orthorhombic NiO2Rb (space group Cmcm) by DFT (r2SCAN) → D_calc 3.79 g/cm³, cohesive energy 4.09 eV per atom, density of states at the Fermi level 0.131 per eV per atom
Mg5Mn2O8 (space group Immm) by PBE+U → net spin moment 0.00 μB per atom
tetragonal BaO5PdSm2(201) surface (space group P4/mbm) by DFT (r2SCAN) → surface energy per unit area 1.47 J m⁻²
Rb2WO4 (space group C2/m) by DFT-LDA → cell volume per atom 18.8 Å³/atom; vs observed: volume = 20.38 Å³/atom (diffraction)
matlockite-type BiIO by GW (G0W0 from PBEsol) → calculated electronic band gap 2.49 eV; vs observed: band gap = 1.86 eV
tetragonal F6K2NiPd (space group P4/mbm) by r²SCAN+U fit to orders → magnon band width W_mag (fit to spin configurations) 240 meV, Weiss constant from a fit to ordered spin states -688 K, spin-wave velocity (total-energy mapping) 51.1 km s⁻¹, T_N^MF (total-energy mapping) 792 K
monoclinic MoNbO6Rb (space group Cc) by DFT (r2SCAN) → D_calc 4.30 g/cm³, E_compound − E_competing phases -7 meV per atom, cohesive energy 5.82 eV per atom
hexagonal BN (space group P-6m2) by DFT (r2SCAN) → D_calc 2.22 g/cm³, E_compound − E_competing phases -1242 meV per atom, cohesive energy 6.87 eV per atom; vs observed: BN (cubic, F-43m): density = 3.49 g/cm³ (polycrystal, compact pressed at 2440 C, no residual graphitic BN, water immersion), cohesive energy = 309 kcal/mol (four-coordinate structure)